revPBE+D3(BJ) run on w-BN finished: lowest optical phonon at the zone centre (negative if imaginary) = 479.9 cm⁻¹
PET-OMAD-S (machine-learned potential) run on NaN₃ (sodium nitride) in R-3m finished: lowest optical phonon at the zone centre (negative if imaginary) = 118.8 cm⁻¹
GGA-PBEsol run on Pt-Al compound PtAl₅ in P4/mmm finished: lowest optical phonon at the zone centre (negative if imaginary) = 62.18 cm⁻¹
r²SCAN run on B1 TiC, (110) in-plane biaxial strain of +1.6%, no out-of-plane cell relaxation finished: lowest optical phonon at the zone centre (negative if imaginary) = 466.2 cm⁻¹
GGA-PBEsol run on SrI2 in Fm-3m finished: lowest optical phonon at the zone centre (negative if imaginary) = 83.28 cm⁻¹
GGA-PBEsol run on InAl₂P₃ (indium aluminum phosphide) in I-4m2 finished: lowest optical phonon at the zone centre (negative if imaginary) = 84.31 cm⁻¹, mean lattice thermal conductivity at 300 K = 28.68 W/(m K), lattice thermal conductivity across the c axis at 300 K = 33.02 W/(m K), mean lattice thermal conductivity at 300 K with a single isotope of each element = 28.74 W/(m K)
PBE+D3(BJ) run on MgZnO2 in Pmma, +2% biaxial strain in the (100) plane finished: lowest optical phonon at the zone centre (negative if imaginary) = 77.17 cm⁻¹, mean electronic relative permittivity = 3.785
GGA-PBEsol run on half-Heusler HfNiSn in F-43m, +3.6% equibiaxial strain in (001) finished: lowest optical phonon at the zone centre (negative if imaginary) = 144.8 cm⁻¹, mean lattice thermal conductivity at 300 K = 11.96 W/(m K), lattice thermal conductivity across the c axis at 300 K = 10.73 W/(m K), lattice thermal conductivity along the c axis at 300 K = 14.41 W/(m K), mean lattice thermal conductivity at 300 K with a single isotope of each element = 12.37 W/(m K) [experimental value: unstrained HfNiSn (F-43m): thermal conductivity 6.7 W/(m K) (300 K); unstrained HfNiSn (half-Heusler, F-43m): thermal conductivity 6.7 W/(m K) (298 K)]